Computed values

| Formula | Symmetry | System | observed | Theory | Result |
|---|---|---|---|---|---|
| B4 V3 | Immm, #71 | - | - | r²SCAN | magnetic moment 0.00 μB per atom |
| Cd1 K3 Tl12 | Fm-3, #202 | - | - | r2SCAN+rVV10 | calculated energy band gap 0.00 eV |
| tetragonal PTO | - | (001) biaxial strain, ε = +1.6% | unstrained PbTiO3 (P4mm): electronic permittivity = 7 (300 K), refractive index = 2.668 (ceramic, at 633 nm) | PBEsol | average high-frequency dielectric constant 7.475; zero-frequency electronic refractive index (directional average) 2.734 |
| TlF-I | P4/nmm | - | - | the Bethe-Salpeter equation (on r2SCAN's bands) | S1 exciton binding energy (BSE) 0.334 eV; splitting between the lowest singlet and the lowest bright exciton 0.000 meV; total oscillator strength of the lowest bright exciton 5.50 per nm³; oscillator strength f of the lowest-energy bright exciton, maximized over light polarization 8.3 per nm³ |
| barium titanium sulfide | P63mc, #186 | - | BaTiS3 (quasi-1D hexagonal, P63cm): band gap = 0.35 eV (polarised infrared transmission) | HSE06 | calculated Eg (direct) 0.74 eV |
| Ti11Ag6 | I4/mmm | - | - | r²SCAN | density 6.69 g/cm3; ΔE vs. competing phases 22 meV atom⁻¹; cohesive energy (E_coh) 4.07 eV atom⁻¹; D(EF) 0.68 per eV per atom |
| rhombohedral antimony | - | (10-10) biaxial strain, ε = -2.25% | - | r²SCAN | direction-averaged ωp 2.385 eV; direction-averaged ρλ 90.62 10⁻¹⁶ Ω m²; total energy per atom referenced to zero strain 5.829 meV atom⁻¹; average in-plane stress (tensile positive) -1.293 GPa |
| Hf3 O8 Zr1 | P1, #1 | - | - | PBEsol | mean nearest-neighbour (NN) distance of zirconium for a coordination number of 7 2.149 Å |
| HfTaC2 | P4/nmm | on the lattice of HfZrC2 | - | PBEsol | ρab (phonon-limited, 300 K) 52.16 μΩ-cm; phonon-limited electrical resistivity ρc at 300 K 42.61 μΩ-cm; total EPC strength λ 1.022; mean free path of electrons at 300 K 3.378 nm |
| rubidium tantalate | Amm2, #38 | - | - | DD-r2SCANH with spin-orbit coupling | calculated energy band gap 4.41 eV |
| Ca3 Cd4 | I4/mmm, #139 | - | - | PBE | formation energy -0.34 eV atom⁻¹ |
| Se7 Y5 | C2/m, #12 | - | - | r²SCAN | width of the transparency window above the lowest plasmon 0.12 eV; width of the hyperbolic energy window 0.53 eV; C* 9; L* colour parameter 51; red–green coordinate a* -1; b* -9 |
| Mo1 Ta1 W2 | P4/mmm, #123 | - | - | r²SCAN | lowest optical phonon frequency at Γ (imaginary shown as negative) 150.1 cm-1 |
| Ca1 O6 Sn2 Sr1 | Fm-3m, #225 | - | - | revPBE | Debye characteristic temperature from elastic data 536.3 K |
| S4 Sn1 Zr1 | Cmmm, #65 | - | - | PBEsol | volume per atom 22.7 Å^3/atom |
| hcp thallium | - | at 2 gigapascals | Tl (hcp, P63/mmc) at ambient pressure: bulk modulus = 35.9 GPa | PBEsol | bulk modulus B 47 GPa |
| monoclinic TaNi3 | - | - | - | r²SCAN | formation energy -0.34 eV atom⁻¹ |
| Ca2 O6 Sn1 Ti1 | R3, #146 | - | - | r2SCANh | calculated Eg (direct) 4.71 eV; density 4.50 g/cm3; ΔE vs. competing phases 59 meV atom⁻¹ |
| wurtz-kesterite Li2ZnGeSe4 | - | - | band gap = 1.86 eV (monoclinic) | HSEsol | calculated energy band gap 2.86 eV |
| As1 Ba1 Li1 | P-6m2, #187 | - | - | WC | electron effective mass 0.11 m₀ |
| Na1 Rh1 S2 | R-3m, #166 | - | - | r²SCAN | volume per atom 17.6 Å^3/atom |
| Cu2 N4 P1 Ta1 | Pc, #7 | - | - | r2SCAN+rVV10 | density 7.48 g/cm3; ΔE vs. competing phases 92 meV atom⁻¹; cohesive energy (E_coh) 5.43 eV atom⁻¹ |
| K2 Pd1 Sb2 | Cmcm, #63 | - | - | HSE06 | calculated Eg (direct) 1.45 eV; calculated Eg^SOC 1.20 eV |
| ZrPtGe | F-43m | - | - | LDA | εs 20.6 |
| Se4 Sn3 Tl2 | Cm, #8 | - | - | r²SCAN | calculated energy band gap 0.00 eV |
| LaPdBi2 | P4/nmm | - | - | r2SCAN+rVV10 | formation energy -0.82 eV atom⁻¹ |
| rock-salt ScN | Fm-3m | -3.6% biaxial strain in the (001) plane, other dimensions held | - | r²SCAN | average nearest-neighbour interatomic distance 2.168 Å; shortest center-to-vertex distance in the N coordination polyhedron 2.168 Å; largest N–ligand distance in the first coordination shell 2.249 Å |
| Si1 Sn1 | Pm-3m, #221 | - | - | LDA | volume per atom 20.3 Å^3/atom |
| Ag1 F6 K1 Mg1 Rb1 | P4mm, #99 | - | - | r²SCAN | volume per atom 14.8 Å^3/atom |
| Cu1 Te2 Y1 | P3m1, #156 | - | - | r2SCAN+rVV10 | volume per atom 27.7 Å^3/atom |
| Cd4 S1 Se1 Te2 | Pm, #6 | (001) biaxial strain, ε = +1.2% | - | PBEsol | cell length a 7.295 Å; lattice parameter b 4.454 Å; lattice constant c 7.519 Å; density 5.546 g/cm3; average nearest-neighbour interatomic distance 2.637 Å; shortest center-to-vertex distance in the Cd coordination polyhedron 2.536 Å |
| Ce1 Ir1 Sn1 | P-62m, #189 | - | - | r²SCAN | volume per atom 21.9 Å^3/atom |